{"compound": "ZnAg4", "space_group": "Immm", "method": "PET-MAD-S 1.6 (machine-learned potential)", "isotropic shear modulus μ (Hill approximation) [GPa]": 25.80, "modulus of elasticity (Hill average) [GPa]": 70.43, "Hill-averaged Poisson ratio": 0.365, "longitudinal wave speed c_L in a polycrystal [km s⁻¹]": 3.508, "S-wave velocity of the polycrystalline material [km s⁻¹]": 1.617, "Debye temperature Θ_D from the average sound velocity [K]": 212.1}
{"compound": "niobium (Nb)", "system": "uniaxial strain ∥ [001]: +1.5%", "method": "MEAM (force field)", "cell volume per atom [Å3/atom]": 18, "experiment": "unstrained Nb (Im-3m): volume 18.56 Å³/atom (diffraction)"}